Computed values

Task: estimate the r²SCAN+U result for calcium iron tantalum oxide (Ca$_{2}$FeTaO$_{6}$) (P2$_{1}$/m).
Answer: volume 11.7 Å³ per atom

Q: What does r2SCAN give for half-Heusler ErNiSb (F-43m)?
A: The powder d is 171 pm/V, the largest d with pump and harmonic polarised alike is 234 pm/V, the refractive index is 4.074 and the Miller ratio is 0.045 pm/V.

Task: estimate the Boltzmann equation in the hybrid HSE06 result for stranskiite (CuZn$_{2}$(AsO$_{4}$)$_{2}$) (remark: without scattering by spins).
Answer: ratio of the best direction's lattice thermal conductivity to the worst's at 300 K by the Boltzmann equation in HSE06 2.20, lattice thermal conductivity in its worst direction at 300 K by the Boltzmann equation in HSE06 3.32 W/(m K) and mean lattice thermal conductivity at 300 K by the Boltzmann equation in HSE06 5.52 W/(m K)

Task: estimate the LDA result for S2 Se5 Te1 Zr4 (P3m1) ((0001)-plane biaxial strain: -0.75%).
Answer: density of states within about 0.4 eV of the Fermi level 0.220 states/eV per atom

Task: estimate the r²SCAN+rVV10 result for barium hafnium phosphide (Ba$_{3}$HfP$_{3}$) (P2$_{1}$/c).
Answer: field gradient Vzz (Hf) -11.8 ×10²¹ V/m², field gradient's asymmetry (Hf) 0.92, quadrupole coupling size (Hf) 966 MHz and highest NQR line (Hf) 188 MHz

Q: What does vdW-DF-cx give for rock-salt RbBr (Fm-3m)?
A: The longitudinal speed of sound is 2.55 km/s, the transverse speed of sound is 1.41 km/s and the Debye temperature is 128 K.
As measured, it has a longitudinal speed of sound of 2.59 km/s (at 298 K), a transverse speed of sound of 1.37 km/s (B1, polycrystal) and a Debye temperature of 134 K (rocksalt, calorimetric, low-temperature limit).

Q: What does PBEsol give for rubidium palladium copper chloride (Rb$_{2}$PdCuCl$_{6}$) (Fm-3m)?
A: The bulk modulus is 47 GPa.

Q: What does r²SCAN with HSE06 band edges give for a H$_{\mathrm{i}}$ center in silver zinc gallium sulfide (AgZn$_{3}$GaS$_{5}$) (P1)?
A: The transition level above valence band (+1/-1) is 1.81 eV and the transition level below conduction band (+1/-1) is 1.05 eV.

Task: estimate the r2SCAN result for hafnium niobium telluride (Hf$_{2}$NbTe) (P4/mmm).
Answer: reflectance (450 nm) 42 %, reflectance (550 nm) 51 %, reflectance (633 nm) 58 % and reflectance (650 nm) 58 %

Q: What does r²SCAN+rVV10 give for trigonal ditantalum nitride (10-10) grown on cubic bismuth orthosilicate (100)?
A: The shortest distance across is 1.91 Å and the interface dipole is -0.60 eV.

Q: What does r²SCAN+rVV10 with HSE06 band edges give for the hexagonal ScAl$_{3}$C$_{3}$(0001)/rhombohedral aluminum carbide (0001) interface?
A: The valence offset (film less substrate) is 2.05 eV and the conduction offset (film less substrate) is 0.637 eV.

Task: estimate the r2SCAN result for a V$_{\mathrm{Y}}^{0}$ center in yttrium copper oxide (YCu$_{2}$O$_{4}$) (C2/c) (Y-rich growth conditions).
Answer: unrelaxed formation energy 13.42 eV and change of net moment 1 μB

Task: estimate the r²SCAN+rVV10 result for cubic lead telluride (100) grown on tetragonal strontium peroxide (001).
Answer: work of separation 0.401 J/m², shortest distance across 3.05 Å and interface dipole 0.322 eV

Task: estimate the r2SCAN result for La3Rh7Ir2 (R-3m).
Answer: states at Fermi level with spin-orbit coupling 0.94 per eV per atom and cohesive energy with spin-orbit coupling 5.62 eV/atom

Q: What does r²SCAN+D4 give for a neutral Sr-on-Bi antisite in Sr3Bi2Se6 (R-3m) (33-atom cell, from the pure elements) (remark: doubtful: it includes the strain energy of another functional's geometry)?
A: The defect formation energy is -2.85 eV.

Q: What does r²SCAN+rVV10 give for C$_{3}$H$_{7}$ClFN (P2$_{1}$/c)?
A: The elastic constant (C44) is 12.8 GPa, the elastic constant (C55) is 10.0 GPa, the elastic constant (C66) is 10.3 GPa, the elastic constant (C15) is -0.6 GPa, the elastic constant (C25) is 1.1 GPa and the elastic constant (C35) is -2.8 GPa.

Q: What does SOGGA give for Sn4SiGe3 (Cm) (+1% uniaxial strain along [001])?
A: The lowest optical phonon at the zone centre (negative if imaginary) is 31.72 cm⁻¹.

Q: What does r2SCAN give for scandium titanium nitride (ScTi$_{4}$N$_{6}$) (C2/m)?
A: The volume is 10.4 Å³ per atom.

Task: estimate the r²SCAN+rVV10 result for C14H20CuN10O8 (P-1).
Answer: hole mass (at 3° from a) 5.2 m_e and hole mass (at 14° from c) 44 m_e

Task: estimate the r2SCAN result for palladium gold boride (Pd$_{3}$AuB) (Amm2).
Answer: shear modulus 26.8 GPa, Young's modulus 76.4 GPa, Poisson ratio 0.42, density 12.3 g/cm³, hydrostatic bulk modulus 168 GPa and universal anisotropy index 1.6

Task: estimate the r²SCAN+rVV10 shifted to the HSE06 gap result for stannite-type Cu$_{2}$CdSiTe$_{4}$.
Answer: refractive index at long wavelengths 3.12, electronic permittivity 9.72, refractive index at 589 nm 3.79, birefringence at long wavelengths 0.098, birefringence at 589 nm 0.194 and onset of direct absorption at 1 per μm 1.37 eV

Q: What does an optimally tuned hybrid (PBE-based, with a spin-orbit correction) give for CuPt-ordered InGaP2 (R3m)?
A: The theoretical excess of the least direct gap over the band gap, by the optimally tuned hybrid is 0.00 eV.

Q: What does r2SCAN give for CuZnGaSe3 (Cm) (at 600 K)?
A: The median free path (heat carriers) is 57 nm, the median speed (heat carriers) is 2.4 km/s and the median lifetime (heat carriers) is 23 ps.

Q: What does r²SCAN+rVV10 give for cesium beryllium tin selenide (Cs$_{2}$BeSnSe$_{4}$) (Fddd)?
A: The field gradient Vzz (Cs) is 6.26 ×10²¹ V/m², the field gradient's asymmetry (Cs) is 0.05, the quadrupole coupling size (Cs) is 0.519 MHz, the highest NQR line (Cs) is 0.111 MHz, the field gradient Vzz (Be) is -0.053 ×10²¹ V/m² and the field gradient's asymmetry (Be) is 0.79.